{"compound": "Sc2Zr3N4", "space_group": "C2/m", "method": "DFT-r2SCAN", "E_f [eV/atom]": -1.84}
{"compound": "SrMgAu", "space_group": "Pnma", "method": "DFT-r2SCAN", "E_f [eV/atom]": -0.63}
{"compound": "Mo2SiGe3", "space_group": "Amm2", "method": "SCAN", "E_f [eV/atom]": -0.24}
{"compound": "Y5UN6", "space_group": "C2/m", "method": "DFT-r2SCAN", "E_f [eV/atom]": -1.91}
{"compound": "Na2SrPuBr8", "space_group": "P2/m", "method": "r2SCAN+rVV10", "E_f [eV/atom]": -1.81}
{"compound": "Nb3ReS6Se2", "space_group": "Imm2", "method": "DFT (LDA)", "remark": "doubtful: it includes the strain energy of another functional's geometry", "E_f [eV/atom]": -1.09}
{"compound": "Ca(OH)2", "space_group": "P-3m1", "method": "PET-MAD (a learned potential that was trained on r2SCAN), at its own relaxed structure and not DFT's", "E_f [eV/atom]": -2.02, "measured": "formation enthalpy = -986.59 kJ/mol (298 K)"}
{"compound": "SrRhAl6", "space_group": "P4/mmm", "method": "DFT-r2SCAN", "E_f [eV/atom]": -0.46}
{"compound": "ScZrSi2As2", "space_group": "P4mm", "method": "DFT-PBEsol", "E_f [eV/atom]": -0.74}
{"compound": "YAgAuZn", "space_group": "F-43m", "method": "DFT-r2SCAN", "E_f [eV/atom]": -0.45}
{"compound": "L10 FePt", "space_group": "P4/mmm", "method": "AM05", "E_f [eV/atom]": -0.18, "measured": "formation enthalpy = -45.9 kJ/mol"}
{"compound": "AlTiTaN4", "space_group": "P21/c", "method": "DFT-r2SCAN", "E_f [eV/atom]": -1.45}
{"compound": "Ni5Pt4Cu", "space_group": "C2/m", "method": "DFT-r2SCAN", "E_f [eV/atom]": -0.11}
{"compound": "TiPtSi", "space_group": "F-43m", "method": "DFT-PBEsol", "E_f [eV/atom]": -0.99}
{"compound": "RbSbF6", "space_group": "R-3", "method": "DFT-r2SCAN", "E_f [eV/atom]": -2.79}
{"compound": "CdCu2GeTeSe3", "space_group": "Cm", "method": "r2SCAN-L", "E_f [eV/atom]": -0.33}
{"compound": "LaMgInGe2", "space_group": "P3m1", "method": "DFT-r2SCAN", "E_f [eV/atom]": -0.62}
{"compound": "YCdCr2O8", "space_group": "I-4m2", "method": "r2SCAN+U", "E_f [eV/atom]": -2.19}
{"compound": "Ti2TaVN6", "space_group": "Ibca", "system": "no spin", "method": "DFT-r2SCAN", "E_f [eV/atom]": -1.24}
{"compound": "Cu3CoF8", "space_group": "P1", "method": "r2SCAN+U", "E_f [eV/atom]": -1.89}
{"compound": "CuGa3P2Se2", "space_group": "P-4m2", "method": "DFT-r2SCAN", "E_f [eV/atom]": -0.54}
{"compound": "VRuRhZn", "space_group": "F-43m", "method": "DFT-HSE06", "E_f [eV/atom]": -0.57}
{"compound": "HfZr2Se4", "space_group": "C2/m", "method": "DFT-r2SCAN", "E_f [eV/atom]": -1.48}
{"compound": "In4NSb2As", "space_group": "Cm", "method": "DFT-r2SCAN", "E_f [eV/atom]": -0.07}
{"compound": "AlYAg2", "space_group": "Fm-3m", "method": "DFT-r2SCAN", "E_f [eV/atom]": -0.36}
{"compound": "TiNiGeSi", "space_group": "Pmn21", "method": "DFT-HSE06", "remark": "doubtful: it includes the strain energy of another functional's geometry", "E_f [eV/atom]": -0.43}
{"compound": "half-Heusler LaPdBi", "method": "DFT (LDA)", "E_f [eV/atom]": -1.00}
{"compound": "PtHfIrO6", "space_group": "P21/c", "method": "r2SCAN+rVV10", "E_f [eV/atom]": -1.80}
{"compound": "Ca2MgCo2", "space_group": "Immm", "method": "DFT-PBEsol", "E_f [eV/atom]": 0.18}
{"compound": "YZnSbS", "space_group": "R-3m", "method": "HSE06+D3(BJ)", "E_f [eV/atom]": -1.28}
{"compound": "monoclinic Cu6Sn5", "method": "HSE06+D3", "E_f [eV/atom]": -0.06, "measured": "formation enthalpy = -77.4 kJ/mol (η', 298 K)"}
{"compound": "bismoclite (BiOCl)", "method": "revPBE", "remark": "it relaxed far from the starting structure", "E_f [eV/atom]": -1.14, "measured": "formation enthalpy = -365.3 kJ/mol (E0_1 type, 298 K)"}